Calculated properties

r²SCAN+U run on orthorhombic VFeSr2O6 (Cmmm) finished: volume = 11.7 A^3/atom
r2SCAN meta-GGA run on Cs2Nb3Sn5I (R-3m) finished: volume = 37.1 A^3/atom
RPBE run on tetragonal ordered Cd0.5Zn0.5S (P-4m2), +1.2% isotropic strain within the (001) plane finished: volume = 24.0 A^3/atom
r2SCAN meta-GGA run on monoclinic ScBaNaSi2O7 (P21/m) finished: volume = 13.4 A^3/atom; vs lab value: volume 13.35 Å³/atom (diffraction)
DFT-LDA run on Heusler SnNi2Sc finished: volume = 14.2 A^3/atom; vs lab value: volume 15.10 Å³/atom (diffraction)
DFT (PBEsol) run on cubic boron monophosphide, -1.2% isotropic strain within the (001) plane finished: volume = 11.4 A^3/atom; vs lab value: unstrained BP (F-43m): volume 11.77 Å³/atom (diffraction)
r2SCAN meta-GGA run on rhombohedral SnCu3Cs2F12 (R-3m) finished: volume = 16.5 A^3/atom
DFT (PBEsol) run on rhombohedral sodium azide, +2% uniaxial deformation along [11-20] (remark: doubtful: the cells may differ in a second way, such as a distortion that only some of them made, so their differences needn't come from the stated change) finished: volume = 14.4 A^3/atom
r2SCAN meta-GGA run on orthorhombic WMoC (Pmn21) finished: volume = 12.4 A^3/atom
PW91 run on rhombohedral NaNCO (R3m), under 2.5 GPa finished: volume = 13.6 A^3/atom; vs lab value: NaNCO (R3m) at ambient pressure: volume 13.93 Å³/atom (diffraction)
r²SCAN+U run on triclinic V3Li5O8 (P1) finished: volume = 8.5 A^3/atom
DFT-LDA run on hexagonal niobium diboride, under 4 GPa finished: volume = 8.8 A^3/atom
r2SCAN meta-GGA run on cubic MgLu3N (Pm-3m) finished: volume = 21.1 A^3/atom
r2SCAN meta-GGA run on cubic GaPtLi2 (F-43m) finished: volume = 13.7 A^3/atom; vs lab value: volume 13.97 Å³/atom (diffraction)
r2SCAN meta-GGA run on monoclinic TaAcO4 (C2/c) finished: volume = 14.8 A^3/atom
r2SCAN meta-GGA run on rhombohedral ThCrGeO7 (R3m) finished: volume = 22.9 A^3/atom
r2SCAN meta-GGA run on cubic AuYbSb (F-43m) finished: volume = 25.4 A^3/atom; vs lab value: AuYbSb (P63mc): volume 23.99 Å³/atom (diffraction)
PBE+U run on delafossite LaCuO2 (R-3m) finished: volume = 18.6 A^3/atom; vs lab value: volume 18.10 Å³/atom (diffraction)
optB86b-vdW run on 1T-zirconium(IV) telluride finished: volume = 29.7 A^3/atom
DFT (PBEsol) run on CuAu-I ordered In0.5Ga0.5As finished: volume = 25.4 A^3/atom
rev-vdW-DF2 run on hexagonal SiC (carborundum) (P-6m2), -0.5% isotropic strain within the (0001) plane finished: volume = 13.7 A^3/atom; vs lab value: unstrained SiC (R3m): volume 10.36 Å³/atom (diffraction)
DFT (PBEsol) run on tetragonal LiGaSe2 (lithium gallium diselenide) (I-42d) finished: volume = 23.0 A^3/atom; vs lab value: LiGaSe2 (Pna21): volume 22.98 Å³/atom (diffraction)
DFT (PBE) run on orthorhombic AlCuTa (Cmcm) finished: volume = 14.6 A^3/atom
r²SCAN+U run on rhombohedral V3Ba2Rb2F12 (R-3m) finished: volume = 15.6 A^3/atom
DFT (PBE) run on bcc elemental lithium, under 2 GPa finished: volume = 18.0 A^3/atom; vs lab value: Li (Im-3m) at ambient pressure: volume 21.05 Å³/atom (20 K, diffraction)
HSE06 hybrid DFT run on hexagonal Na3P (P63/mmc) finished: volume = 23.1 A^3/atom; vs lab value: volume 23.32 Å³/atom (165 K, diffraction)
r2SCAN meta-GGA run on rhombohedral ReMgC2 (R-3m) finished: volume = 10.4 A^3/atom
rVV10 run on hexagonal W2TaCN2 (P-6m2) finished: volume = 10.9 A^3/atom
vdW-DF-cx run on tetragonal Ru3TaNb2 (P4/mmm) finished: volume = 15.6 A^3/atom
PET-OMat-S (machine-learned potential) run on cubic dirubidium sulfide, under 2 GPa finished: volume = 36.2 A^3/atom; vs lab value: Rb2S (Fm-3m) at ambient pressure: volume 37.31 Å³/atom (diffraction)
r2SCAN meta-GGA run on cubic PtCaGe (P213) finished: volume = 22.4 A^3/atom; vs lab value: PtCaGe (Pnma): volume 19.59 Å³/atom (diffraction)
DFT-LDA run on cubic elpasolite cesium sodium yttrium fluoride finished: volume = 16.9 A^3/atom